Simulation summary

## MgNiPt2O6 (space group #65)
r²SCAN+U results
distance between the nearest nickel and oxygen atoms: 1.84 angstrom
distance between the nearest platinum and oxygen atoms: 2.01 angstrom
distance between the nearest magnesium and oxygen atoms: 2.11 angstrom

## amorphous Zn19Ge11.2W7.1O62.7
r²SCAN with HSE06's shift results
remark: a learned potential made the glass
calculated Tauc optical gap: 4.18 eV
index of refraction (n) for 633 nm light: 1.907

## kyawthuite (bismuth antimonate)
r²SCAN results
total (electronic + ionic) dielectric constant: 19.8
observed: static permittivity = 20.1 (powder, dielectric measurement at 1 MHz)

## RbAgRuBr6 (space group C2)
r²SCAN+rVV10 results
distance between the nearest ruthenium and bromine atoms: 2.47 angstrom
distance between the nearest silver and bromine atoms: 2.76 angstrom
distance between the nearest rubidium and bromine atoms: 3.33 angstrom

## Cs2CaMgP2 (space group #115)
r²SCAN results
lowest Γ-point phonon frequency excluding acoustic modes (imaginary reported as negative): 54.91 cm⁻¹
κl,avg (300 K): 1.473 W m-1 K-1
300 K lattice thermal conductivity (LTC) transverse to the c axis: 1.802 W m-1 K-1
c-axis κ_lat at 300 K: 0.813 W m-1 K-1
average lattice thermal conductivity of the isotopically pure crystal at 300 K: 1.481 W m-1 K-1

## amorphous Hf94La6 oxide
r²SCAN+rVV10 results
remark: a learned potential made the glass
mass density: 9.193 g/cc
Young's modulus: 139.525 GPa
average cation coordination number: 6.446
average nearest-neighbor bond length: 2.130 angstrom
per-atom formation energy: -3.733 eV atom⁻¹

## C15H10N2O2S (space group Cc)
r²SCAN+rVV10 results
Vzz(S): 17.8 ×10²¹ V/m²
sulfur electric field gradient (EFG) asymmetry parameter: 0.93
magnitude of the S quadrupole coupling constant: 29.9 MHz
max. NQR freq. (S): 16.9 MHz

## Ca5Si2N6 (space group #15)
HSE results
ε_inf: 4.53
refractive index n: 2.13
optical birefringence: 0.037
reflectance R (hν < Eg): 0.130
optical polarizability: 23.8 Å³ per formula unit

## MgCdCu3Sn (space group #186), at the lattice parameters of MgCdCu3Ga
GGA-PBEsol results
electronic density of states near the Fermi level (within about 0.4 eV): 0.239 states/eV per atom

## Tl3HgNp3S8 (space group #2)
r²SCAN+rVV10 results
net spin magnetisation including spin-orbit coupling: 9.60 μB per formula unit

## VWSi2C4 (space group #156)
r²SCAN results
remark: without LO-TO splitting
highest optical phonon frequency at Γ: 833 cm⁻¹

## Ruddlesden-Popper SrLa2Al2O7, antisite Al on the La sublattice
r²SCAN with HSE06 band edges results
FWHM at 300 K of the luminescence from electron capture by a centre of charge +1: 0.67 eV